1. Tl2VF6 (Fm-3m), -0.8% uniaxial strain along [111]: r2SCAN meta-GGA volume 17 Å³/atom
2. HfZr2TiN2 (Amm2): DFT (PBEsol) volume 15 Å³/atom
3. SrNiPdGa (R3m): r2SCAN meta-GGA volume 21 Å³/atom
4. BaAg2SnSe4 (I222): r2SCAN meta-GGA volume 29 Å³/atom [expt.: volume 27.81 Å³/atom (298 K, diffraction)]
5. BaTh3As4 (R-3m): r²SCAN+rVV10 volume 29 Å³/atom
6. SnSiGe2 (R3m), -3% biaxial strain in the (0001) plane: rev-vdW-DF2 volume 25 Å³/atom
7. Sc4P3S (Cmmm): HSE06 hybrid DFT volume 18 Å³/atom
8. NiPdNbTe3 (P21/m): r²SCAN+rVV10 volume 24 Å³/atom
9. BiCu3Ni4O12 (Im-3): r2SCAN meta-GGA volume 9 Å³/atom
10. Sr3PdAu3 (C2/m): r2SCAN meta-GGA volume 28 Å³/atom
11. AlB2-type zirconium diboride (P6/mmm), -1.6% uniaxial strain along [1-100]: SevenNet-l3i5 (machine-learned potential) volume 10 Å³/atom [expt.: unstrained ZrB2 (P6/mmm): volume 10.18 Å³/atom (diffraction)]
12. SrAuAs (P6_3/mmc): PET-OMAD-S (machine-learned potential) volume 24 Å³/atom
13. PrFeSi (P4/nmm): r2SCAN meta-GGA volume 20 Å³/atom
14. Ca2Ag7AuP4 (Pm), +1.2% biaxial strain in the (001) plane: r2SCAN meta-GGA volume 19 Å³/atom
15. ZnGa7Al4 (P-1): r2SCAN meta-GGA volume 17 Å³/atom
16. IrPt2Ni (Pmmm): HSE06 hybrid DFT (remark: doubtful) volume 14 Å³/atom
17. SrMg2ZnF8 (Cmmm): r2SCAN meta-GGA volume 13 Å³/atom
18. CePtSi (P6_3/mmc): vdW-DF2 volume 23 Å³/atom
19. Pt5CuZn6 (P2/m): r2SCAN meta-GGA volume 14 Å³/atom
20. KSb4F13 (I-4): r2SCAN meta-GGA volume 16 Å³/atom [expt.: KSb4F13 (I4/m): volume 16.42 Å³/atom (diffraction)]
21. Ce2Te5 (Cmcm): r²SCAN+rVV10 volume 31 Å³/atom
22. Ca2MgPt4Ge3 (P-4m2), -1% biaxial strain in the (110) plane: r2SCAN meta-GGA volume 19 Å³/atom
23. Li4Pu3SbS8 (R-3m): r2SCAN meta-GGA volume 21 Å³/atom
24. Ba3Ca2Au3 (Cmcm): r2SCAN meta-GGA volume 35 Å³/atom